DFT results

r²SCAN run on monoclinic Ba2 La1 O6 Pa1 (space group No. 14), for T = 300 K finished: median heat-carrier MFP = 29 nm, median phonon group velocity (heat-carrying modes) = 2.3 km/s, median τ of heat-carrying phonons = 11 ps
r²SCAN+rVV10 run on rhombohedral La1 S2 Tl1 (space group No. 166), (0001) facet finished: surface ionization potential (IP) = 4.83 eV
r²SCAN run on tetragonal La1 Pd1 Sc2 (space group No. 123) finished: maximum ρλ over the transport axes = 56.3 ×10⁻¹⁶ Ω m²
r²SCAN+rVV10 run on orthorhombic Fr2 S2 Zn1 (space group No. 72) finished: bulk modulus B = 25 GPa
r²SCAN+rVV10 run on graphite/monolayer GaS finished: work per unit area to rigidly separate the interface = 0.285 J m-2, out-of-plane spacing between the 2D layer and the electrode = 3.41 angstrom, contact work function = 4.34 eV, change in vacuum level upon adsorption of the 2D material = 0.201 eV
r²SCAN run on trigonal Fe6 Ta1 Zr2 (space group No. 164) finished: shear modulus = 93 GPa, Young's modulus = 231 GPa
r²SCAN run on hexagonal BiPO4 (space group No. 152) finished: number of electrons in occupied 2p states per O atom = 5.0, centre of gravity of the occupied O 2p states with respect to the top of the valence band = -2.65 eV
r²SCAN+U run on trigonal Mn2 Nb2 O9 Zn2 (space group No. 165) finished: average on-site IFC (Zn) = 135 N/m, average on-site IFC (Mn) = 135 N/m, average on-site IFC (Nb) = 523 N/m, average on-site IFC (O) = 199 N/m
HSE run on podlesnoite (BaCa2(CO3)2F2), antisite F on the O sublattice (FO), 16h site at (0.2, 0.16, 0.13) finished: (+/-) charge transition level above the VBM = 3.67 eV, (+/-) charge transition level below the CBM = 3.11 eV
LDA run on orthorhombic Pb1 Pu1 (space group No. 65) finished: density of states within about 0.4 eV of the Fermi energy = 2.771 states/eV per atom, spin polarization near the Fermi level = 83.35 %, largest local magnetic moment (spin contribution) = 5.319 μ_B
r²SCAN run on monoclinic Al2 Hf1 Nd1 (space group No. 11) finished: formation energy = -0.40 eV/atom
r²SCAN run on tetragonal Ir1 Ni1 Ta2 (space group No. 139) finished: real dielectric function ε_1(633 nm) = -1.2, imaginary relative permittivity (2nk) at 633 nm = 33
HSE06+D3 run on rhombohedral Hf1 O2 (space group No. 148) finished: formation energy = -3.53 eV/atom; vs lab value: Hf1 O2 (phase not stated): formation enthalpy = -271.5 kcal/mol (298 K)
r²SCAN run on tetragonal B1 Fe1 (space group No. 141) finished: magnetic moment per atom = 1.06 μ_B/atom; vs lab value: B1 Fe1 (Pnma): saturation moment per atom = 0.549 μB (powder, magnetometry)
HSE run on triclinic Al5 Be4 Ni3 O16 (space group No. 1) finished: E (HSE06) = 346 GPa, shear modulus = 139.4 GPa, B (HSE06) = 221 GPa
r²SCAN+U run on RaCo2F6 (space group P-31m) finished: calculated minimum direct energy gap = 3.95 eV, calculated band gap in the presence of spin-orbit coupling = 3.88 eV
r²SCAN run on tetragonal Ni2 Si3 Zr1 (space group No. 139) finished: formation energy = -0.71 eV/atom
r²SCAN+U run on monoclinic Fe1 Ir1 O6 Rb1 (space group No. 5) finished: fully spin-polarised energy range at the top of the valence band = 0.25 eV, spin splitting between the conduction band edges = 0.06 eV
r²SCAN run on orthorhombic Co1 Ga3 Y4 (space group No. 25) finished: mean Bader atomic volume of yttrium = 18.0 Å^3, mean Bader atomic volume of cobalt = 26.9 Å^3, mean Bader atomic volume of gallium = 28.7 Å^3
r²SCAN+rVV10 run on orthorhombic Fe1 Ge1 O1 Se1 (space group No. 29) finished: number of electrons in occupied 3d states per Fe atom = 6.3, centre of gravity of the occupied Fe 3d states with respect to the top of the valence band = -3.36 eV, number of electrons in occupied 4s states per Ge atom = 1.8, centre of gravity of the occupied Ge 4s states with respect to the top of the valence band = -6.81 eV, number of electrons in occupied 4p states per Ge atom = 1.6, centre of gravity of the occupied Ge 4p states with respect to the top of the valence band = -3.54 eV
r²SCAN run on orthorhombic Cu3 Ga1 S4 (space group No. 31) finished: shear modulus = 27 GPa, Young's modulus = 74 GPa
r²SCAN run on tetragonal Cs2 Mg1 S4 Sn1 (space group No. 82) finished: bandgap (r2SCAN, SOC not included) = 3.08 eV
r²SCAN+rVV10 run on monoclinic Be1 Cd1 Te2 (space group No. 8) finished: elastic modulus c11 = 90.8 GPa, elastic modulus c12 = 24.7 GPa, elastic modulus c13 = 35.1 GPa, elastic modulus c22 = 81.3 GPa, elastic modulus c23 = 37.2 GPa, elastic modulus c33 = 87.8 GPa
r²SCAN run on rhombohedral B1 Be2 F2 K1 O3 (space group No. 167), for T = 300 K finished: median speed of heat-carrying phonons along the lowest-κ direction = 1.5 km/s